First-principles data

Q: What does r2SCAN+rVV10 give for La₃SbTe₂ in P-3m1, no. 164?
A: The calculated band gap is 0.0 eV.

Q: What does r2SCAN+rVV10 give for Sr₂ZnBiP in Cmc2₁, no. 36?
A: The volume is 29 Å³/atom.

Task: estimate the r²SCAN result for Ag₅InSn in P4/mmm, no. 123.
Answer: states at the Fermi level per eV per atom of its element (Ag 4d) 0.062, states at the Fermi level per eV per atom of its element (In 5s) 0.11, states at the Fermi level per eV per atom of its element (In 5p) 0.65, states at the Fermi level per eV per atom of its element (Sn 5s) 0.066 and states at the Fermi level per eV per atom of its element (Sn 5p) 0.70

Task: estimate the HSE06 result for Mg vacancy in MgZn7Se8 in F-43m (remark: further charges may be stable).
Answer: emission width at 300 K (electron capture at charge -1) 0.31 eV

Q: What does r²SCAN give for Mg₂Sn₃O₈ in P6₃mc, no. 186 (remark: signs depend on the cell's orientation)?
A: The Pockels coefficient (r33) is 1.19 pm/V, the Pockels coefficient (r13) is -0.57 pm/V and the Pockels coefficient (r51) is -0.12 pm/V.

Task: estimate the r2SCAN+U+rVV10 result for TlCrI₄ in C2/c, no. 15.
Answer: calculated least direct gap 1.10 eV and calculated band gap with spin-orbit coupling 0.97 eV

Q: What does r2SCAN+rVV10 give for KAlGeSe3 in P21/m?
A: The energy above hull is 71 meV/atom, the cohesive energy is 3.71 eV/atom and the density is 4.12 g/cm³.

Q: What does r2SCAN+rVV10 give for amorphous Si83Ca17 oxynitride with 61% N (remark: a learned potential made the glass)?
A: The density is 2.833 g/cm³, the Young's modulus is 147.773 GPa, the mean coordination of the cations is 4.352, the mean bond length is 1.895 Å and the formation energy is -1.827 eV/atom.

Q: What does SevenNet-0 (machine-learned potential) give for Ca₃AsIBr₂ in P4/mmm, no. 123?
A: The shear modulus (Hill average) is 17.99 GPa, the Young's modulus (Hill average) is 46.40 GPa, the elastic constant C11 is 78.90 GPa, the elastic constant C12 is 12.00 GPa, the elastic constant C13 is 15.76 GPa and the elastic constant C33 is 86.31 GPa.

Q: What does r2SCAN+U give for FeTa₃(PO₄)₆ in R3, no. 146?
A: The energy above hull is 0.0 meV/atom, the density is 4.05 g/cm³ and the formation energy with spin-orbit coupling is -2.707 eV/atom.

Q: What does r²SCAN give for NiPd₅ in P-62m, no. 189?
A: The site moments (Ni) is 1.26 μB.

Task: estimate the r2SCAN+rVV10 result for IrMo₃Te₅ in P-1, no. 2.
Answer: formation energy -0.3 eV/atom

Measurements on LuCd4O(BO3)3 (Cm) find a volume of 11.77 Å³/atom (293 K, diffraction).
Q: What does vdW-DF3-opt2 give for LuCd₄O(BO₃)₃ in Cm, no. 8?
A: The volume is 12 Å³/atom.

Task: estimate the r²SCAN result for CaNi₄Sn₂ in I4/mcm, no. 140.
Answer: mean Bader basin volume (Ca) 13.9 Å³, mean Bader basin volume (Ni) 14.4 Å³ and mean Bader basin volume (Sn) 21.1 Å³

Task: estimate the r²SCAN result for ordered Cd₀.₈Zn₀.₂S₀.₈Se₀.₂ in R3m, no. 160.
Answer: volume 25 Å³/atom

Q: What does r²SCAN give for Li2MgCdCl6 in R3?
A: The energy above hull is 23 meV/atom, the cohesive energy is 3.24 eV/atom and the density is 2.90 g/cm³.

Task: estimate the r²SCAN result for BeCN₂ in I-42d, no. 122 (at a pressure of 12 GPa).
Answer: volume 8 Å³/atom

Q: What does r²SCAN give for ordered Ta₁.₅Nb₁.₅Pt in Pmm2, no. 25?
A: The volume is 17 Å³/atom.

Q: What does r2SCAN+rVV10 with HSE06 band edges give for Baᵢ in BaB₂Se₄ in Cc, no. 9 (at the allowed chemical potentials that minimize its formation energy) (remark: further charges may be stable)?
A: The formation energy with Fermi level at valence band top (charge +2) is 1.36 eV.

Q: What does PBEsol give for PbSrInSbO6 in F-43m?
A: The mean electron effective mass is 0.24 m_e.

Q: What does r²SCAN give for RbCr2RhO8 in C2/m?
A: The calculated band gap is 0.9 eV.

Task: estimate the r²SCAN result for Sc4TaFe19P12 in Pm.
Answer: net magnetic moment 0.1 μB/atom

Q: What does r²SCAN give for Y₆NiSe₅ in C2/m, no. 12?
A: The elastic constant (C46) is 11.6 GPa.

Q: What does r2SCAN+U give for Cs₄CaNp₃O₁₂ in Im-3m, no. 229?
A: The electrons per atom (filled shells, O 2p) is 4.7 and the band centre from the valence band top (filled shells, O 2p) is -1.84 eV.

Q: What does derived from AMSET without the carriers' screening of phonons (r2SCAN's bands fitted to HSE06's, with spin-orbit coupling), and from the phonons' Boltzmann equation (r2SCAN+rVV10) give for ordered ZnSn₀.₅Si₀.₅As₂ in I-42m, no. 121 (temperature: 300)?
A: The peak figure of merit with electrons at 900 K for the lattice scaled from 300 K is 0.51.

Task: estimate the r2SCAN+U result for RbKPuF₆ in P-31c, no. 163.
Answer: energy above hull 88 meV/atom and density 4.09 g/cm³

Q: What does r²SCAN give for La₅Ag in P4/mmm, no. 123?
A: The log moment slope with log volume is 1.25 and the hydrostatic bulk modulus is 29.8 GPa.

Q: What does r2SCAN+rVV10 give for Nb₂Se₃ in P3m1, no. 156?
A: The unscreened plasma energy of free electrons is 2.26 eV, the least unscreened plasma energy over polarisations is 0.87 eV, the lowest plasmon is 21.06 eV, the sunlight absorbed by an opaque piece is 57 %, the daylight through a 10 nm film is 36 % and the width of hyperbolic range is 0.12 eV.

Task: estimate the PBEsol result for the (101) surface of InGa in P4/mmm.
Answer: work function 4.0 eV

Task: estimate the r2SCAN+rVV10 result for In₃Te₄ in P-43m, no. 215.
Answer: interband ε2 (0.5 eV) 5.1, interband ε2 (0.75 eV) 0.02, interband ε2 (1 eV) 1.8, interband ε2 (1.25 eV) 2.7, interband ε2 (1.5 eV) 0.81 and interband ε2 (2 eV) 0.09

Task: estimate the r²SCAN result for La₈RhIr₄ in R-3m, no. 166.
Answer: formation energy -0.7 eV/atom

Task: estimate the PBEsol result for MoGeSi in C2/m, no. 12 (remark: without LO-TO splitting).
Answer: highest zone-center phonon frequency 383 cm-1